Simulation summary

Q: What does DFT (LDA) give for a neutral Mo-on-Zr antisite defect (Mo_Zr) in Zr2MoRh in Fm-3m (simulation box of 32 atoms) (remark: doubtful)?
A: The D(E) averaged from about 0.4 eV below to about 0.4 eV above E_F is 0.734 states/eV per atom.

Q: What does DFT-r2SCAN give for CrPt3 in I4/mmm?
A: The D(E) averaged from about 0.4 eV below to about 0.4 eV above E_F is 0.989 states/eV per atom and the max. atomic spin moment m_s is 3.138 μB.
Experimentally, CrPt3 (Pm-3m) has an ordered moment of 2.88 μB (for Cr, polarized neutron diffraction).

Q: What does BEEF-vdW give for Ti3Rh5Al4 in Pmm2?
A: The D(E) averaged from about 0.4 eV below to about 0.4 eV above E_F is 0.607 states/eV per atom.

Q: What does DFT-HSE06 give for Ta3AgAu in I4mm?
A: The D(E) averaged from about 0.4 eV below to about 0.4 eV above E_F is 0.466 states/eV per atom and the mixing enthalpy with respect to I4/mmm Ta3Ag2 and I4/mmm Ta3Au2 is -3.800 meV per atom.

Q: What does HISS give for CrNi7 in P-6m2 (remark: doubtful: the run may have ended in a false, metastable or unconverged electronic or spin state)?
A: The D(E) averaged from about 0.4 eV below to about 0.4 eV above E_F is 0.294 states/eV per atom, the near-E_F spin polarization is -0.93 % and the max. atomic spin moment m_s is 3.469 μB.

Task: estimate the DFT-PBEsol result for Pb incorporated on the Al sublattice (Pb_Al) in Pd3Ag2Al in C2/m (1 of 6 replaced).
Answer: D(E) averaged from about 0.4 eV below to about 0.4 eV above E_F 0.276 states/eV per atom

Task: estimate the DFT-PBEsol result for A15 V3Sn.
Answer: D(E) averaged from about 0.4 eV below to about 0.4 eV above E_F 1.369 states/eV per atom

Task: estimate the DFT-PBEsol result for CaMgAg2 in C2/m.
Answer: D(E) averaged from about 0.4 eV below to about 0.4 eV above E_F 0.476 states/eV per atom and Γ-point frequency of the computational cell's topmost phonon branch 243.7 cm⁻¹

Q: What does rev-vdW-DF2 give for Ba2Sr2Zn in I4/mmm?
A: The D(E) averaged from about 0.4 eV below to about 0.4 eV above E_F is 1.215 states/eV per atom.

Q: What does WC give for mu-Ta7Fe6?
A: The D(E) averaged from about 0.4 eV below to about 0.4 eV above E_F is 0.999 states/eV per atom, the near-E_F spin polarization is -8.03 % and the max. atomic spin moment m_s is 1.545 μB.

Q: What does optB88-vdW give for Sb substituting for Se (site 5 of 6) in TaW3S2Se6 in Pm (1 in 12)?
A: The D(E) averaged from about 0.4 eV below to about 0.4 eV above E_F is 0.473 states/eV per atom.

Task: estimate the DFT-HSE06 result for CoNiAl12 in P-1 (+2.4% [001] uniaxial strain).
Answer: D(E) averaged from about 0.4 eV below to about 0.4 eV above E_F 0.292 states/eV per atom

Task: estimate the DFT-HSE06 result for Ga incorporated on the Cu sublattice (Ga_Cu) in MnPtCu2 in I4/mmm (dopant: Ga, 10%).
Answer: D(E) averaged from about 0.4 eV below to about 0.4 eV above E_F 0.260 states/eV per atom, near-E_F spin polarization -14.18 %, net magnetic moment of the simulation cell (spin only) 22.35 μB and max. atomic spin moment m_s 4.367 μB

Q: What does DFT-r2SCAN give for Co3BiO8 in R-3m (under 20 GPa pressure)?
A: The D(E) averaged from about 0.4 eV below to about 0.4 eV above E_F is 0.518 states/eV per atom, the near-E_F spin polarization is -85.31 % and the max. atomic spin moment m_s is 0.501 μB.

Q: What does DFT-PBEsol give for Pt substituting for Pd (15-fold site) in V3Pd4 in Cmmm (1 in 16)?
A: The D(E) averaged from about 0.4 eV below to about 0.4 eV above E_F is 0.876 states/eV per atom.

Q: What does LDA+SOC give for Cd incorporated on the Ga sublattice (Cd_Ga) in CuGaGe in F-43m (1 of 8 replaced)?
A: The D(E) averaged from about 0.4 eV below to about 0.4 eV above E_F is 0.352 states/eV per atom.

Q: What does r2SCAN+rVV10 give for In substituting for Mo in MoP in P3m1 (1 in 18)?
A: The D(E) averaged from about 0.4 eV below to about 0.4 eV above E_F is 0.368 states/eV per atom.

Task: estimate the rev-vdW-DF2 result for ordered Mg0.6Zn0.3Cd0.1 in Cm.
Answer: D(E) averaged from about 0.4 eV below to about 0.4 eV above E_F 0.330 states/eV per atom

Q: What does DFT-r2SCAN give for the neutral B interstitial (B_i) in GdPd2O4 in I4_1/a (simulation box of 28 atoms)?
A: The D(E) averaged from about 0.4 eV below to about 0.4 eV above E_F is 0.165 states/eV per atom, the near-E_F spin polarization is -16.15 %, the net magnetic moment of the simulation cell (spin only) is 28.93 μB and the max. atomic spin moment m_s is 6.923 μB.

Q: What does DFT-PBEsol give for BaIrRhO6 in P-31m?
A: The D(E) averaged from about 0.4 eV below to about 0.4 eV above E_F is 0.644 states/eV per atom, the near-E_F spin polarization is -0.26 % and the max. atomic spin moment m_s is 0.039 μB.

Q: What does DFT-PBEsol give for NbB2 (niobium diboride) in P6_3/mmc (using the WB2 cell parameters)?
A: The D(E) averaged from about 0.4 eV below to about 0.4 eV above E_F is 0.124 states/eV per atom, the C13 is 237.3 GPa, the C33 is 790.3 GPa and the C44 is 295.0 GPa.

Q: What does DFT-HSE06 give for B2Al5As4Bi3 in R3m (under 4 GPa pressure)?
A: The D(E) averaged from about 0.4 eV below to about 0.4 eV above E_F is 0.093 states/eV per atom.

Task: estimate the DFT-HSE06 result for HfZr2TiN4 in C2.
Answer: D(E) averaged from about 0.4 eV below to about 0.4 eV above E_F 0.288 states/eV per atom

Task: estimate the r2SCAN+D3(BJ) result for Ge incorporated on the Ta sublattice (Ge_Ta) (site 1 of 2) in 4Hb-tantalum disulfide (1 of 12 replaced).
Answer: D(E) averaged from about 0.4 eV below to about 0.4 eV above E_F 0.469 states/eV per atom